Experimental results

[experimental] GaN (α, P63mc, Z = 2): unit cell volume = 46 Å³
[experimental] Ge38P8Br8 (type I clathrate, P-43n, Z = 1): unit cell volume = 1130 Å³
[experimental] Na3GdMn3As3O15 (P63/m, 50 atoms per cell, 293 K, diffraction): unit cell volume = 634 Å³
[experimental] RbNa3Mo2H18O17 (P63/m, 82 atoms per cell, diffraction): unit cell volume = 980 Å³
[experimental] TaAg7S6 (Pc, Z = 2, diffraction): unit cell volume = 582 Å³
[experimental] YbRhIn2 (Cmcm, 16 atoms per cell, X-ray diffraction): unit cell volume = 346 Å³
[experimental] LaZn (Pm-3m, Z = 1, diffraction): unit cell volume = 53 Å³
[experimental] LuH2 (Fm-3m, Z = 4, diffraction): unit cell volume = 128 Å³
[experimental] RbLiBr2 (Cmcm, Z = 4, X-ray diffraction): unit cell volume = 505 Å³
[experimental] Zr3AlC2 (P63/mmc, 12 atoms per cell): unit cell volume = 192 Å³
[experimental] CsNp2Se6 (Immm, Z = 2, single crystal, 100 K, single-crystal XRD): unit cell volume = 532 Å³
[experimental] C23H16 (P-1, 78 atoms per cell, 296 K, diffraction): unit cell volume = 767 Å³
[experimental] ZrRe2 (hexagonal C14 Laves (MgZn2-type), P63/mmc, Z = 4, 300 K, powder XRD): unit cell volume = 207 Å³
[experimental] Li3NbO4 (body-centred cubic, I-43m, 64 atoms per cell): unit cell volume = 599 Å³
[experimental] ScSi7Ir3 (R-3c, hexagonal axes, Z = 6, diffraction): unit cell volume = 970 Å³
[experimental] Sr (β, hcp (A3), P63/mmc, 2 atoms per cell, 521 K): unit cell volume = 114 Å³